At the r²SCAN level, TiNiB4 (Cmmm, no. 65) shows a D(E) averaged from about 0.4 eV below to about 0.4 eV above E_F of 0.297 states/eV per atom.
At the LDA+SOC level, ScMnFe4 (F-43m, no. 216) shows a D(E) averaged from about 0.4 eV below to about 0.4 eV above E_F of 1.253 states/eV per atom, a largest atomic spin magnetic moment of 3.310 Bohr magnetons and a maximum on-site orbital magnetic moment (absolute value) of 0.035 Bohr magnetons.
At the r2SCAN+SOC level, S-site As in TaPt2SSe5 (P3m1, no. 156) (1 out of 4) shows a D(E) averaged from about 0.4 eV below to about 0.4 eV above E_F of 0.268 states/eV per atom.
At the r2SCAN+rVV10 level, Fe15Pd (Pm-3m) shows a D(E) averaged from about 0.4 eV below to about 0.4 eV above E_F of 0.647 states/eV per atom, a spin polarisation of the electronic states near the Fermi level of -58.62 % and a largest atomic spin magnetic moment of 2.858 Bohr magnetons.
At the HSE level, Ca2Ir2GaSi (P4mm, no. 99) shows a D(E) averaged from about 0.4 eV below to about 0.4 eV above E_F of 0.337 states/eV per atom.
According to GGA-PBEsol, Si-site As (6-fold site) in Zr10Si7 (P-31m, no. 162) (1 out of 21) has a D(E) averaged from about 0.4 eV below to about 0.4 eV above E_F of 0.584 states/eV per atom.
According to GGA-PBEsol, HfMoSn2S8 (C2/m, no. 12) (+1.5% biaxial strain parallel to (010)) has a D(E) averaged from about 0.4 eV below to about 0.4 eV above E_F of 0.452 states/eV per atom, a strain-induced change in total energy of 2.465 meV atom⁻¹ and a mean in-plane stress σ_∥ (positive = tensile) of 1.187 GPa.
At the optB88-vdW level, a neutral missing Zr atom (site 4 of 4) in HfZr4Se7Te3 (P3m1, no. 156) (45-atom supercell) shows a D(E) averaged from about 0.4 eV below to about 0.4 eV above E_F of 0.371 states/eV per atom.
At the HSEsol level, Ga-site Ge in Ti2MoGa2 (P4/mbm, no. 127) (1 out of 12) shows a D(E) averaged from about 0.4 eV below to about 0.4 eV above E_F of 0.434 states/eV per atom.
According to r²SCAN, Y4PdAuPb2 (Pm) (1 + 1 superlattice) has a D(E) averaged from about 0.4 eV below to about 0.4 eV above E_F of 0.568 states/eV per atom.
According to r²SCAN, ScZn2Ge (P4/mmm, no. 123) has a D(E) averaged from about 0.4 eV below to about 0.4 eV above E_F of 0.282 states/eV per atom.
At the r2SCAN+D3(BJ) level, Zn-site Cd (4-fold site) in Y2AgZn3Ga4 (P-4m2, no. 115) (1 out of 12) shows a D(E) averaged from about 0.4 eV below to about 0.4 eV above E_F of 0.318 states/eV per atom.
At the GGA-PBEsol level, SnPtS2Te2 (Imm2, no. 44) shows a D(E) averaged from about 0.4 eV below to about 0.4 eV above E_F of 0.284 states/eV per atom.
According to r2SCAN+rVV10, a neutral missing Ca atom (6-fold site) in CaPdNi2 (R-3m, no. 166) (36-atom supercell) has a D(E) averaged from about 0.4 eV below to about 0.4 eV above E_F of 0.724 states/eV per atom, a spin polarisation of the electronic states near the Fermi level of -52.35 %, a net spin magnetisation per cell of 10.33 Bohr magnetons and a largest atomic spin magnetic moment of 0.667 Bohr magnetons.
According to GGA-PBEsol, Sc-site Ti in YScCu2Ga2 (P-3m1, no. 164) (1 out of 6) has a D(E) averaged from about 0.4 eV below to about 0.4 eV above E_F of 0.594 states/eV per atom.
At the r²SCAN level, La-site Na in anti-ThCr2Si2-type La2BiO2 (1 out of 10) shows a D(E) averaged from about 0.4 eV below to about 0.4 eV above E_F of 0.130 states/eV per atom.
According to HSE, Y8C2BiPb3 (Amm2, no. 38) (+1.6% biaxial strain parallel to (001)) has a D(E) averaged from about 0.4 eV below to about 0.4 eV above E_F of 0.377 states/eV per atom.
According to BEEF-vdW, Ba2YFe3O8 (P4/mmm) (-2.25% biaxial strain in the (100) plane) has a D(E) averaged from about 0.4 eV below to about 0.4 eV above E_F of 0.423 states/eV per atom, a spin polarisation of the electronic states near the Fermi level of -40.72 % and a largest atomic spin magnetic moment of 3.593 Bohr magnetons. As measured, unstrained Ba2YFe3O8 (P4/mmm) has an ordered moment of 3.49 μB (for Fe, 295 K, neutron powder diffraction).
At the BEEF-vdW level, B substituting for C in TiTa2C2 (C2/c) (1 in 12) shows a D(E) averaged from about 0.4 eV below to about 0.4 eV above E_F of 0.504 states/eV per atom.
According to vdW-DF2, IrGaAl4 (Fddd) has a D(E) averaged from about 0.4 eV below to about 0.4 eV above E_F of 0.319 states/eV per atom.
At the r²SCAN level, In2CuGa3O6 (C2/m, no. 12) ((001) biaxial strain, ε_∥ = +3%, ε_⊥ = 0) shows a D(E) averaged from about 0.4 eV below to about 0.4 eV above E_F of 0.202 states/eV per atom, a strain-induced change in total energy of 21.63 meV atom⁻¹ and a mean in-plane stress σ_∥ (positive = tensile) of 8.893 GPa.
At the LDA level, Ge4P5N3 (R3, no. 146) shows a D(E) averaged from about 0.4 eV below to about 0.4 eV above E_F of 0.222 states/eV per atom.
At the r²SCAN level, neutral Mo on the Sn site (3-fold site) in MoSn3S4Te4 (Cm, no. 8) (24-atom supercell) shows a D(E) averaged from about 0.4 eV below to about 0.4 eV above E_F of 0.472 states/eV per atom.
According to r2SCAN+SOC, a neutral Ti-on-Sn antisite in Zr2TiSn (P4/mmm) (32-atom cell) has a D(E) averaged from about 0.4 eV below to about 0.4 eV above E_F of 1.135 states/eV per atom.